DFT results

Compound, System, Theory, Quasiparticle mass renormalisation m*/m_DFT within the Gutzwiller approximation (GA), Electronic specific heat coefficient per formula unit (Gutzwiller approximation) [mJ/(mol K²)], Gutzwiller rms local moment √⟨m_z²⟩ at the most magnetic site [Bohr magnetons], expt.
C15b LaMgNi4, bands: pbesol, PBEsol+Gutzwiller, 1.05, 6.7, 0.77, "Sommerfeld coefficient = 19.02 mJ/(mol K²) (with a slight excess of Mg, by thermal relaxation calorimetry, on a single crystal)"